Computed values

| formula | space group | case | method | remark | result | lab value |
|---|---|---|---|---|---|---|
| Sr2Sn | Pnma | holes | HSE06 + SOC | - | Seebeck coefficient S at T = 900 K and doping concentration 1e+18 cm⁻³ -97 μV/K; Seebeck coefficient S at T = 900 K and doping concentration 1e+19 cm⁻³ 325 μV/K; Seebeck coefficient S at T = 900 K and doping concentration 1e+20 cm⁻³ 216 μV/K; Seebeck coefficient S at T = 900 K and doping concentration 1e+21 cm⁻³ 77 μV/K | - |
| delafossite GaCuO2 | - | +1.5% [11-20] uniaxial strain | HSE | - | a 2.985 Å; c lattice constant 17.14 Å; density ρ 6.164 g/cc; average distance from each atom to its closest neighbor 1.890 Å; shortest Cu–neighbor distance in the first coordination shell 1.859 Å; d_max from Cu to its first coordination shell 1.859 Å | unstrained GaCuO2 (R-3m): density 6.034 g/cm³ (X-ray); unstrained GaCuO2 (delafossite, R-3m): a = 2.977, c = 17.171 Å |
| Ba5Sb2OTe | P4/mmm | - | r²SCAN | - | hole eff. mass (directional harmonic avg.) 0.284 m_0 | - |
| TaHfB2 | Amm2 | - | r²SCAN | - | density ρ 13.18 g/cc; formation energy ΔEcp relative to the most competing phases 10 meV atom⁻¹; cohesive energy 7.51 eV per atom; density of states at the Fermi energy 0.30 per eV per atom | - |
| MgCa3Sr2 | Cmmm | - | r²SCAN | - | C11 28.5 GPa; C12 6.8 GPa; C13 14.9 GPa; C22 25.2 GPa; C23 15.3 GPa; C33 21.1 GPa | - |
| Mn2CoGa | Imm2 | - | r²SCAN | - | ρλ product along the least favorable axis 130 ×10⁻¹⁶ Ω m² | - |
| CdBa2TeO6 | Fm-3m | - | mBEEF | - | calculated lowest direct bandgap 1.621 eV | CdBa2TeO6 (I4/m): band gap 3.3 eV (powder, diffuse reflectance) |
| PbHg2Cu4GeS6Se2 | Cm | - | N12 | doubtful: it includes the strain energy of another functional's geometry | enthalpy of mixing ΔH_mix from the Cm end members Cu2HgPbS3Se and Cu2HgGeS3Se 11.38 meV atom⁻¹ | - |
| Co2Fe2Ni3 | Imm2 | - | GGA-PBEsol | - | net magnetic moment μ 1.45 μB/atom | - |
| Ag2AlGeS4 | I-4 | - | r²SCAN | - | density ρ 4.11 g/cc | - |
| ordered GeSe0.75S0.25 | P-1 | S 2p core level, reference: 2H-TaS2, in space group 194 | r²SCAN | - | EB measured from E_VBM 161.51 eV; binding energy shift ΔEB 0.70 eV; initial-state term of the binding energy shift ΔEB 0.63 eV; core-level shift due to final-state effects 0.07 eV | - |
| YFe2Si2 | I4/mmm | - | r²SCAN | - | shear modulus 73 GPa; elastic modulus 183 GPa | - |
| In2O3 | R-3m | - | r2SCAN+rVV10 | - | bulk elastic modulus 79 GPa | In2O3 (cubic, Ia-3): bulk modulus 178.9 GPa |
| CuZn2GaTe4 | I-42m | - | GGA-PBEsol | - | lowest zone-centre optic mode frequency (negative when imaginary) 54.38 cm^-1 | - |
| chalcopyrite MgGeAs2 (100) on top of chalcopyrite MgGeP2 (001), coincidence cell 4 | - | - | r2SCAN+rVV10 | - | separation work 2.56 J m⁻²; shortest cross-interface distance d_min 2.41 Å | - |
| Ba2AgAu2 | C2/m | - | r²SCAN | - | enthalpy of formation -0.65 eV per atom | - |